Simulation summary

## Al2AsSb [P-4m2], +2% biaxial strain in the (001) plane, other dimensions held
HSE03 results
calculated band-gap energy: 1.20 eV

## WC-type NbN, pressurized to 4.5 GPa
DFT (PBEsol) results
mean atomic volume: 10.5 Å³/atom
experiment: NbN (P-6m2) at ambient pressure: volume 10.44 Å³/atom (diffraction)

## Hf2 Zn3 Zr2 [P6/mmm]
r2SCAN meta-GGA results
mean atomic volume: 18.5 Å³/atom

## Cs1 O8 P2 Ta1 [C2/m], gap: G0W0
the Bethe-Salpeter equation (on r2SCAN's bands, from G0W0's gap) results
calculated optical gap (first bright exciton, based on the G₀W₀ band gap): 5.47 eV

## Mo2CClF [P3m1]
HSE06 hybrid DFT results
calculated smallest direct gap: 0.89 eV

## NiAs-type MgS
r2SCAN meta-GGA results
volumetric mass density: 2.65 g cm⁻³
energy above the convex hull of competing phases: 31 meV per atom
atomization energy per atom: 3.98 eV atom⁻¹
experiment: MgS (Fm-3m): cohesive energy 185 kcal/mol (six-coordinate structure); MgS (cubic, Fm-3m): density 2.68 g/cm³ (298 K)

## Fe1 K1 O2 [C2/c]
r2SCAN+U results
volumetric mass density: 2.98 g cm⁻³

## Na [Fm-3m]
EAM (force field) results
ΔE vs. BCC: -3.23 meV per atom

## cubic CdSe [F-43m]
DFT (PBEsol) results
G_VRH: 15.35 GPa
E_VRH: 41.93 GPa
C11: 63.76 GPa
C12: 46.33 GPa
C44: 22.42 GPa
experiment: CdSe (F-43m): Young's modulus 53 GPa (film, on GaSb (211)B substrate, nanoindentation); CdSe (P63mc): shear modulus 15.3 GPa

## LuCrB4 [Cmmm]
r2SCAN meta-GGA results
volumetric mass density: 7.94 g cm⁻³
energy above the convex hull of competing phases: 6 meV per atom
atomization energy per atom: 6.16 eV atom⁻¹
N(EF): 0.03 per eV per atom

## B2 N1 P1 [Amm2], -4.5% strain applied along the [100] axis
PBE+D3(BJ) results
longest center-to-vertex distance in the P coordination polyhedron: 2.015 Å
mean lateral strain ε_lat: 0.663 %

## In1 Lu1 Pb1 S4 [Pnma]
DD-r2SCANH with spin-orbit coupling results
calculated band-gap energy: 2.29 eV

## ordered CdSe0.5Te0.5 [R3m], P incorporated on the Te sublattice, -2.4% (0001) biaxial strain ({111} of the parent cubic lattice), 1 out of 7 replaced
DFT (PBEsol) results
calculated E_gap (HOMO-LUMO): 0.000 eV

## ZrTiSi4 [Pmmn]
DFT (PBEsol) results
density of states N(E) averaged over approximately EF ± 0.4 eV: 0.259 states/eV per atom

## YAuGe [P63mc]
r2SCAN meta-GGA results
ΔHf: -0.93 eV atom⁻¹

## NaZn2 [Fd-3m]
DFT-LDA results
remark: without LO-TO splitting
top zone-centre optical mode: 213 1/cm

## Ag1 Li2 Sn2 [I41/amd]
DFT (PBEsol) results
mean atomic volume: 20.5 Å³/atom

## B1 In1 N2 [P-4m2]
PET-OMAD-S (machine-learned potential) results
Debye temperature (elastic): 662.5 K

## Ba1 F6 Hf1 [Cmme]
r2SCAN+rVV10 results
volumetric mass density: 6.15 g cm⁻³
energy above the convex hull of competing phases: 16 meV per atom
atomization energy per atom: 6.00 eV atom⁻¹

## Ag3 F12 K5 [P-1]
r2SCAN meta-GGA results
volumetric mass density: 3.72 g cm⁻³
atomization energy per atom: 3.36 eV atom⁻¹

## Br6 Ca1 Sr2 [R-3]
r2SCAN+rVV10 results
volumetric mass density: 3.66 g cm⁻³
energy above the convex hull of competing phases: 45 meV per atom
atomization energy per atom: 3.99 eV atom⁻¹

## C2 Si1 Ti1 [P63mc]
PET-OMat-S+D3(BJ) (machine-learned potential) results
G_VRH: 77.12 GPa
E_VRH: 203.2 GPa
C11: 334.9 GPa
C12: 110.2 GPa
C13: 129.7 GPa
C33: 262.6 GPa

## Br6 Cd1 In4 [R32]
r2SCAN+rVV10 results
magnetic moment: 0.00 μ_B/atom

## Mo1 Ta1 W2 [Pmmm]
PET-OMAD-S (machine-learned potential) results
ΔHf: -0.09 eV atom⁻¹